DFT results

r2SCAN gives Ga2CuCr (space group #123) a hull distance of 49 meV atom⁻¹, a cohesive energy of 3.34 eV atom⁻¹, an electronic DOS g(EF) of 0.33 per eV per atom, an unrenormalized Sommerfeld coefficient γ0 of 3.16 mJ/(mol K²) and a density of 7.69 g/cm^3.
In experiments on FeGe (P213), the Sommerfeld coefficient is 10.6 mJ/(mol K²) (at low temperatures, from the heat capacity, on single crystals). PBEsol+DMFT gives FeGe (space group #221) a linear specific heat coefficient γ of 1.176 mJ/(mol K²).
r2SCAN+rVV10 predicts that α-Hg3S2Cl2 (space group #199) has an isochoric heat capacity CV at T = 50 K of 81.9 J/(mol K), an isochoric heat capacity CV at T = 100 K of 122.5 J/(mol K), an isochoric heat capacity CV at T = 200 K of 155.4 J/(mol K), an isochoric heat capacity CV at T = 298 K of 165.2 J/(mol K), an isochoric heat capacity CV at T = 600 K of 172.2 J/(mol K) and an isochoric heat capacity CV at T = 1000 K of 173.6 J/(mol K).
r2SCAN predicts that Cu3TaSe2Te2 (space group Cmm2) has an average linear CTE at 300 K of 13.68 ppm/°C, a Grüneisen constant γ at 300 K of 0.929, an isobaric heat capacity at 300 K of 193.04 J/(mol K) and an entropy at 298.15 K of 307.92 J/(mol K).
r2SCAN predicts that Mg4SrGe3 (space group #123) has a lowest zone-center optical phonon frequency (negative if imaginary) of 64.23 cm^-1, an average linear CTE at 300 K of 15.12 ppm/°C, a Grüneisen constant γ at 300 K of 1.420, an isobaric heat capacity at 300 K of 190.56 J/(mol K) and an entropy at 298.15 K of 258.48 J/(mol K).
r2SCAN gives NiVP (space group #62) a vib. entropy (50 K) of 2.1 J/(mol K), a vib. entropy (100 K) of 14.1 J/(mol K), a vib. entropy (200 K) of 43.8 J/(mol K), a vib. entropy (298 K) of 68.1 J/(mol K), a vib. entropy (600 K) of 116.7 J/(mol K) and a vib. entropy (1000 K) of 153.9 J/(mol K).
PBEsol+DMFT gives NiPdCaP2 (space group #119) (+3.6% [001] uniaxial strain, lateral dimensions fixed) a linear specific heat coefficient γ of 6.745 mJ/(mol K²).
PBEsol+DMFT gives YRuIr (space group Imma) a linear specific heat coefficient γ of 9.183 mJ/(mol K²).
PBEsol+DMFT gives Ni3MgS4 (space group #215) (under +3% shear between [001] and [110]) a linear specific heat coefficient γ of 22.520 mJ/(mol K²).
PBEsol+DMFT gives Al2AgCuCo4 (space group #65) (under biaxial strain of +3% in the (001) plane) a linear specific heat coefficient γ of 128.72 mJ/(mol K²).
r2SCAN predicts that Au3PtSr2Ge4 (space group #115) has a hull distance of 36 meV atom⁻¹, a cohesive energy of 4.08 eV atom⁻¹, an electronic DOS g(EF) of 0.45 per eV per atom, an unrenormalized Sommerfeld coefficient γ0 of 10.6 mJ/(mol K²), a density of 9.85 g/cm^3 and a DFT+SOC formation energy of -0.578 eV atom⁻¹.
r2SCAN gives Pb-doped Cu7In3 (Pb on 2/12 In sites) a volume change vs. the unreacted elements of -8.98 %, a heat of formation of 0.00223 eV/atom and an energy relative to competing phases of 0.034 eV/atom.
When Mo2C (P-3m1) is measured, the density is 9.06 g/cm³ (Mo2C type, hexagonal, x-ray). When Mo2C (β, hexagonal, P63/mmc) is measured, the cohesive energy is 7.18 eV per atom (atomization energy from thermochemical data at 298 K). When MoC0.5 (α-Mo2C, orthorhombic, Pbcn) is measured, the Sommerfeld coefficient is 3.41 mJ/(mol K²) (carbon ordered, low-temperature heat capacity). r2SCAN gives Mo2C (space group #164) a hull distance of 66 meV atom⁻¹, a cohesive energy of 6.36 eV atom⁻¹, an electronic DOS g(EF) of 0.45 per eV per atom, an unrenormalized Sommerfeld coefficient γ0 of 3.18 mJ/(mol K²) and a density of 9.04 g/cm^3.
r2SCAN predicts that Ga4Ir5Ru (space group #123) has a hull distance of 88 meV atom⁻¹, a cohesive energy of 5.62 eV atom⁻¹, an electronic DOS g(EF) of 0.46 per eV per atom, an unrenormalized Sommerfeld coefficient γ0 of 10.8 mJ/(mol K²), a density of 16 g/cm^3 and a DFT+SOC formation energy of -0.276 eV atom⁻¹.
PBEsol+DMFT gives a (100)-oriented slab of NiCaPN (~7 Å thick, indexed on the ordered crystal's axes, outermost Ca replaced by Pb) a linear specific heat coefficient γ of 3.792 mJ/(mol K²).
r2SCAN gives spinel CdLu2S4 a vib. entropy (50 K) of 30.8 J/(mol K), a vib. entropy (100 K) of 83.3 J/(mol K), a vib. entropy (200 K) of 171.5 J/(mol K), a vib. entropy (298 K) of 233.8 J/(mol K), a vib. entropy (600 K) of 350.7 J/(mol K) and a vib. entropy (1000 K) of 438.9 J/(mol K).
Experiment gives SiC (phase not stated) at ambient pressure a standard entropy of 16.5 J/(mol K) (298 K). PBEsol predicts that 4H-SiC (space group #186) (under 7.5 GPa) has an entropy at 298.15 K of 16.632 J/(mol K).
a learned potential, harmonic, on a structure that the potential relaxed and DFT didn't predicts that Ni3Ge2 (space group Pnma) has a MLIP ratio of the top to the bottom of the first phonon gap (1 if gapless) of 1, a zero-point vibrational energy (ZPVE) from a machine-learning interatomic potential of 34.4 meV atom⁻¹ and a vibrational entropy at 298 K from a machine-learning potential of 155.0 J/(mol K).
r2SCAN+U gives SnCr2SrO6 (space group #146) an isochoric heat capacity CV at T = 50 K of 21 J/(mol K), an isochoric heat capacity CV at T = 100 K of 66 J/(mol K), an isochoric heat capacity CV at T = 200 K of 146 J/(mol K), an isochoric heat capacity CV at T = 298 K of 189 J/(mol K), an isochoric heat capacity CV at T = 600 K of 231 J/(mol K) and an isochoric heat capacity CV at T = 1000 K of 243 J/(mol K).
r2SCAN predicts that Hf3Zr (space group P63/mmc) has a hull distance of 17 meV atom⁻¹, a cohesive energy of 6.19 eV atom⁻¹, an electronic DOS g(EF) of 0.63 per eV per atom, an unrenormalized Sommerfeld coefficient γ0 of 5.96 mJ/(mol K²), a density of 11.49 g/cm^3 and a DFT+SOC formation energy of 0.005 eV atom⁻¹.
PBEsol gives Pt2CuAl (space group Pmmm) a lowest zone-center optical phonon frequency (negative if imaginary) of 88.70 cm^-1, an average linear CTE at 300 K of 9.734 ppm/°C, a Grüneisen constant γ at 300 K of 2.248, an isobaric heat capacity at 300 K of 95.76 J/(mol K) and an entropy at 298.15 K of 134.96 J/(mol K).
r2SCAN+rVV10 predicts that Hg3Ga4I4 (space group C2/m) has a hull distance of 122 meV atom⁻¹, a cohesive energy of 1.98 eV atom⁻¹, an electronic DOS g(EF) of 0.03 per eV per atom, an unrenormalized Sommerfeld coefficient γ0 of 0.7 mJ/(mol K²), a density of 6.37 g/cm^3 and a DFT+SOC formation energy of -0.130 eV atom⁻¹.
first-order quasi-harmonic phonons in HSE06 (with r2SCAN's k-mesh correction) gives Cu2ZnSiS4 (space group Pmn21) an αL (directional avg., 300 K, HSE06) of 10.9 ppm/°C, a mean linear thermal expansion coefficient from 300 to 1000 K calculated with HSE06 of 12.0 ppm/°C, an average Grüneisen parameter at 300 K (HSE06) of 1.26, a HSE06 thermal pressure coefficient at 300 K of 2.49 MPa/K, a B_Reuss at 300 K from HSE06 of 73.8 GPa and a specific heat at constant pressure at 300 K calculated with HSE06 of 177.6 J/(mol K).
r2SCAN predicts that Ag4MgSr2Ge3 (space group #115) has a hull distance of 104 meV atom⁻¹, a cohesive energy of 3.15 eV atom⁻¹, an electronic DOS g(EF) of 0.44 per eV per atom, an unrenormalized Sommerfeld coefficient γ0 of 10.4 mJ/(mol K²) and a density of 6.37 g/cm^3.
r2SCAN predicts that Ca3Mg7Ir4 (space group C2/m) has a hull distance of 69 meV atom⁻¹, a cohesive energy of 3.67 eV atom⁻¹, an electronic DOS g(EF) of 0.28 per eV per atom, an unrenormalized Sommerfeld coefficient γ0 of 9.2 mJ/(mol K²), a density of 6.08 g/cm^3 and a DFT+SOC formation energy of -0.302 eV atom⁻¹.
r2SCAN gives Ga2In2MgBa (space group #164) a hull distance of 96 meV atom⁻¹, a cohesive energy of 2.72 eV atom⁻¹, an electronic DOS g(EF) of 0.50 per eV per atom, an unrenormalized Sommerfeld coefficient γ0 of 7.08 mJ/(mol K²) and a density of 5.62 g/cm^3.
PBEsol+DMFT gives Rh4CoCaP2 (space group #71) a linear specific heat coefficient γ of 15.096 mJ/(mol K²).
PBEsol+DMFT predicts that GdNiSb2 (space group P4/nmm) has a linear specific heat coefficient γ of 6.940 mJ/(mol K²).
PBEsol+DMFT gives Cr10WRe (space group #12) a linear specific heat coefficient γ of 26.48 mJ/(mol K²).
PBEsol predicts that GaTlCu2Se4 (space group #82) has an average linear CTE at 300 K of 7.636 ppm/°C, a Grüneisen constant γ at 300 K of 0.844, an isobaric heat capacity at 300 K of 192.00 J/(mol K) and an entropy at 298.15 K of 317.52 J/(mol K).
r2SCAN gives SrRuAsF (space group P4/nmm) a hull distance of 0.0 meV atom⁻¹, a cohesive energy of 5.07 eV atom⁻¹, an electronic DOS g(EF) of 0.20 per eV per atom, an unrenormalized Sommerfeld coefficient γ0 of 1.88 mJ/(mol K²) and a density of 6.40 g/cm^3.
r2SCAN gives PdSrLiAs2 (space group #119) a hull distance of 0.0 meV atom⁻¹, a cohesive energy of 3.60 eV atom⁻¹, an electronic DOS g(EF) of 0.26 per eV per atom, an unrenormalized Sommerfeld coefficient γ0 of 3.10 mJ/(mol K²) and a density of 5.92 g/cm^3.